First-principles data

- GaO8S2Tl (P321): r2SCAN computed electronic band gap 5.33 eV
- B2 HfPt (Pm-3m): r2SCAN average volume per atom 18.2 Å³/atom; vs lab value: volume 16.85 Å³/atom (diffraction)
- Ba2O6SmTa (Pn-3): r2SCAN calculated density 7.45 g cm⁻³, energy relative to the most stable decomposition products 6 meV per atom
- CaMg2N2 (P-3m1): diffusion Monte Carlo on cohesion (with LDA's fixed nodes) diffusion Monte Carlo cohesive energy 3.87 eV atom⁻¹
- CaPd2Zn2 (I4/mmm): r2SCAN average volume per atom 18.6 Å³/atom
- AlBr4Cd (P-3): LDA average volume per atom 28.8 Å³/atom
- NaCl-type AsSc: a learned potential, quasi-harmonic to first order, on a structure that the potential relaxed and DFT didn't MLIP-predicted CLTE at T = 300 K, averaged over the three axes 9.1 ppm/°C, mean αL (ML potential, 300–1000 K) 9.7 ppm/°C, average Grüneisen parameter at 300 K from a machine-learning potential 1.37, constant-volume temperature derivative of pressure at 300 K from a machine-learned force field 2.60 MPa/K, linear thermal expansion coefficient along the a axis at 300 K from a machine-learning potential 9.1 ppm/°C, αb (300 K, MLIP) 9.1 ppm/°C
- KOH·2H2O (Pmm2): r2SCAN calculated density 1.90 g cm⁻³, energy relative to the most stable decomposition products 39 meV per atom, cohesion energy 3.52 eV atom⁻¹
- NaTl2BiF6 (Fm-3m): HSE06 (remark: without LO-TO splitting) highest Γ-point phonon frequency 467 1/cm
- I2PdRhS2 (C2/m): r2SCAN+rVV10 average volume per atom 24.6 Å³/atom
- Be2LaN2 (I4/mcm): r2SCAN min. optical phonon freq. 101 1/cm, ω_max(Γ) without LO-TO splitting 1133 1/cm, rms vibrational wavenumber 581 1/cm
- AlCOSc (P63mc): PBE0 heat of formation -1.86 eV atom⁻¹